First-principles data

PBEsol+DMFT gives AlWTi₂ (space group #123) a linear specific heat coefficient γ of 6.004 mJ/(mol K²). PBEsol+DMFT gives Co3Ni (space group P4/mmm) a linear specific heat coefficient γ of 52.80 mJ/(mol K²). In the lab, Ga2RhLi (Fm-3m) shows a Sommerfeld coefficient of 4.72 mJ/(mol K²). PBEsol+DMFT gives Ga₂RhLi (space group #225) a linear specific heat coefficient γ of 3.532 mJ/(mol K²). PBEsol+DMFT gives CaMnRhP2 (space group I-4m2) a linear specific heat coefficient γ of 6.270 mJ/(mol K²). PBEsol+DMFT gives NiIr₂ (space group #164) (-0.75% biaxial strain in the (11-20) plane) a linear specific heat coefficient γ of 10.128 mJ/(mol K²). PBEsol+DMFT gives Au₆Nb₂Ta (space group #166) a linear specific heat coefficient γ of 6.813 mJ/(mol K²). PBEsol+DMFT gives FeScC₂ (space group #38) (+0.8% biaxial strain in the (001) plane) a linear specific heat coefficient γ of 13.780 mJ/(mol K²). PBEsol+DMFT predicts that Cu₄Pt₂Co (space group #71) has a linear specific heat coefficient γ of 86.45 mJ/(mol K²). PBEsol+DMFT predicts that the (100) Co₂Sc₂Si surface (space group #71) (3.8 Å film) has a linear specific heat coefficient γ of 12.610 mJ/(mol K²). PBEsol+DMFT predicts that Pd₄W (space group #87) has a linear specific heat coefficient γ of 9.750 mJ/(mol K²). PBEsol+DMFT predicts that Co₂NbB₂ (space group #139) has a linear specific heat coefficient γ of 8.780 mJ/(mol K²). PBEsol+DMFT predicts that RuTa₅ (space group #12) has a linear specific heat coefficient γ of 10.026 mJ/(mol K²).